Measurements on PbBr2 (Pnma) find a band gap of 4.1 eV (8 K, two-photon excitation spectroscopy). When orthorhombic lead(II) bromide is calculated with HSE, the calculated Eg^dir is 4.15 eV.
When RbRuI3 (space group P63/mmc) is calculated with r²SCAN, the net magnetic moment μ is 0.00 μ_B/atom.
When Ge6HBr5 (space group P3m1) is calculated with r²SCAN, the electron density-of-states effective mass is 0.34 m₀, the effective electron mass mn* in the direction of lowest mass is 0.11 m₀, the splitting between the lowest and next conduction bands at the conduction band minimum is 0.06 eV, the valence-band DOS effective mass is 1.20 m₀, the effective hole mass mh* along the direction of smallest mass is 0.34 m₀ and the VB1–VB2 splitting at the VBM is 0.00 eV.
When CaBeSiO4 (space group I-4) is calculated with r2SCAN+rVV10, the density ρ is 2.95 g/cm³ and the cohesive energy is 6.40 eV per atom.
When LiBF4 (space group C2221) is calculated with r²SCAN, the net magnetic moment μ is 0.00 μ_B/atom.
We ran r²SCAN on strontium tetraborate (SrB4O7) (space group C2) and found that its optical dielectric constant is 3.02, its lowest Γ-point optical vibrational wavenumber is 118 1/cm and its maximum phonon frequency ω_max at Γ (with NAC) is 1339 1/cm.
We ran GFN1-xTB (tight binding) on TiSi3C4 (space group P-4m2) (+1% biaxial strain parallel to (001)) and found that its atomic volume is 11.4 Å³/atom.
We ran r²SCAN on Nd2ZnO4 (space group Pmm2) and found that its density ρ is 6.95 g/cm³ and its decomposition energy (negative if stable) is 139 meV atom⁻¹.